Simulation summary

[r2SCAN+rVV10] Pd₃Te₂ (space group #155): volume per atom = 21.1 A^3/atom
[PBE] Ba₂NdMoO₆ (space group #87): volume per atom = 15.8 A^3/atom; vs measured: Ba2NdMoO6 (P-1): volume 15.36 Å³/atom (diffraction)